Computed values

Ca3GaN3 (space group #14) by r²SCAN with spin–orbit coupling => r2SCAN+SOC band gap 2.78 eV
SrGa2Te4 (space group #87) by r²SCAN with spin–orbit coupling => r2SCAN+SOC band gap 0.53 eV; vs expt.: SrGa2Te4 (I4/mcm): band gap = 0.93 eV (powder, 295 K, diffuse reflectance)
C12H14N2O (space group #2) by r²SCAN with spin–orbit coupling => r2SCAN+SOC band gap 1.47 eV
Fr2AgAlI6 (space group #225) by r²SCAN with spin–orbit coupling => r2SCAN+SOC band gap 0.16 eV